We ran PBE0 on rhombohedral trinickel tellurate in R3, no. 146 and found that its spin moment of Ni is 1.72 μB. In the lab, it shows an ordered moment of 1.93 μB (for Ni, 1.5 K, neutron powder diffraction).